First-principles data

Cu2LiNi (P4/mmm) | DFT-HSE06 | density of states within about 0.4 eV of the Fermi energy: 0.273 states/eV per atom | highest zone-center phonon frequency of the computed cell: 430.8 1/cm | ΔH_mix relative to LiCu3 (Pm-3m) and LiNi3 (Pm-3m): 32.96 meV/atom
CrF2 (chromium difluoride) (P2_1/c), temperature: 300 | Boltzmann equation in the hybrid HSE06 (remark: without scattering by spins) | average lattice thermal conductivity at room temperature from the Boltzmann transport equation (HSE06): 5.52 W/m-K | phonon thermal conductivity κph in the direction where it is lowest, from the Boltzmann equation with HSE06 at room temperature: 2.00 W/m-K | highest-to-lowest directional ratio of lattice thermal conductivity κl at room temperature obtained by solving the BTE with HSE06: 4.88
ordered NaBr0.75I0.25 (Pm-3m) | DFT-PBEsol | me*: 0.30 m0
ORb2Se2Zn2 (C2/m), -2% [100] uniaxial strain | DFT-PBEsol | average volume per atom: 23 Å3/atom
InGaSeS2 (Cmc21) | r²SCAN+rVV10 | average volume per atom: 23 Å3/atom
InNb6S8 (P3) | optB88-vdW | density of states within about 0.4 eV of the Fermi energy: 0.334 states/eV per atom
C2/m Ni3Sn4(100) on R-3m RbLuO2(10-11) | r²SCAN+rVV10 | shortest interatomic distance across the interface: 1.88 Å | interface dipole: 4.24 eV
Cr2Mn3Te8 (P-3m1) | r²SCAN+rVV10 | shear modulus: 22.1 GPa | Young modulus: 56.0 GPa | ν: 0.27 | ρ: 6.31 g/cm3 | incompressibility K: 39.4 GPa | universal elastic anisotropy (AU): 0.41
Ga3TiV2 (Cmmm), uniaxial [010] strain of +2.4%, laterally clamped | DFT-r2SCAN | minimum optical phonon frequency ω_min at the Γ point (imaginary modes negative): 166.5 1/cm
Mg2GeO4 (magnesium orthogermanate) (Cmc2_1), 5 GPa | DFT-r2SCAN (remark: without LO-TO splitting) | highest optical phonon frequency at Γ: 780 1/cm [measured: Mg2GeO4 (Fd-3m) at ambient pressure: highest zone-centre phonon = 777 cm⁻¹ (powder, Raman)]
AuBaLaS2Se (Cmcm) | r²SCAN and r²SCAN+rVV10 | static εr: 16
MnNa6O4 (P6_3mc) | r²SCAN+SOC | spin-only saturation magnetization μ₀M_s: 0.39 T